{"compound": "chalcopyrite CuGaS2", "space_group": "I-42d", "method": "LDA", "volume per atom [Å3/atom]": 17.7, "experiment": "volume = 18.75 Å³/atom (diffraction)"}
{"compound": "Sc2Te", "space_group": "I4/mmm", "method": "HSE06", "max abs(m) in Sc atomic spheres [μB]": 0.46}
{"compound": "SrCu2GeSe4", "space_group": "Ama2", "system": "calculated at 300 K", "method": "r²SCAN", "heat-carrier mean free path (median) [nm]": 31, "median group velocity vg of the heat carriers [km s⁻¹]": 2.0, "κ-weighted median phonon relaxation time [ps]": 14}
{"compound": "ZnBeSe2", "space_group": "I-42d", "system": "aluminum replacing beryllium (Al_Be)", "method": "DD-RSH-CAM", "(+1/-1) thermodynamic transition level above the valence band edge [eV]": 3.56, "(+1/-1) thermodynamic transition level below the conduction band edge [eV]": 0.48}
{"compound": "Zn4Ta2O9", "space_group": "P-3c1", "method": "the study of doping limits (r2SCAN, against HSE06's band edges)", "n-type doping limit (E_CBM − EF) [eV]": 0.96, "lowest Fermi level attainable by p-type doping, referenced to the VBM [eV]": 1.66}
{"compound": "Zr2TiSi2", "space_group": "P4/mbm", "method": "r²SCAN", "K0 [GPa]": 140}
{"compound": "ordered Hf0.8Zr0.2Fe", "space_group": "P4/mmm", "method": "PBEsol", "K0 [GPa]": 185}
{"compound": "MoFe5", "space_group": "C2/m", "method": "PBEsol", "theoretical density [g/cm3]": 8.918, "mean nearest-neighbour distance [Å]": 2.448, "unit cell dimension a [Å]": 8.962, "b [Å]": 2.890, "c-axis lattice parameter [Å]": 5.691, "lattice angle β of the conventional cell [degrees]": 108.6}
{"compound": "FeB-type ZrGe", "system": "at p = 8 GPa", "method": "PBEsol", "volume per atom [Å3/atom]": 17.4}
{"compound": "(310)-oriented Ta2MoO6 surface", "space_group": "C2/m", "system": "top layer O, then O, TaO and Mo", "method": "r²SCAN", "calculated surface gap [eV]": 0.47}
{"compound": "ZnAlInS2Te2", "space_group": "C2", "method": "r²SCAN", "remark": "doubtful", "reciprocal of the direction-averaged inverse hole effective mass [m0]": 0.385}
{"compound": "ordered In0.25Ga0.75", "space_group": "Cmcm", "method": "r²SCAN", "5s-projected local density of states at the Fermi level per eV per indium atom": 0.13, "5p-projected local density of states at the Fermi level per eV per indium atom": 0.23, "4s-projected local density of states at the Fermi level per eV per gallium atom": 0.077, "4p-projected local density of states at the Fermi level per eV per gallium atom": 0.25}
{"compound": "SnGe5", "space_group": "Imm2", "system": "+1.5% isotropic strain within the (010) plane", "method": "PBEsol", "remark": "without LO-TO splitting", "highest-frequency Γ mode without LO–TO splitting [1/cm]": 268}
{"compound": "Gd2SnS5", "space_group": "Pbam", "method": "r²SCAN", "mean atoms-in-molecules (AIM) basin volume for Gd [Å^3]": 16.3, "mean atoms-in-molecules (AIM) basin volume for Sn [Å^3]": 14.6, "mean atoms-in-molecules (AIM) basin volume for S [Å^3]": 24.5}
{"compound": "SnO2(101)/SnWO4(010)", "method": "r2SCAN+rVV10", "work of separation per unit area [J/m²]": 0.899, "shortest interfacial contact distance [Å]": 2.01}
{"compound": "TeO2", "space_group": "Fdd2", "method": "r²SCAN", "remark": "without LO-TO splitting", "highest-frequency Γ mode without LO–TO splitting [1/cm]": 757, "experiment": "TeO2 (alpha-TeO2 tetragonal, P41212): highest zone-centre phonon = 784 cm⁻¹ (single crystal, polarized Raman)"}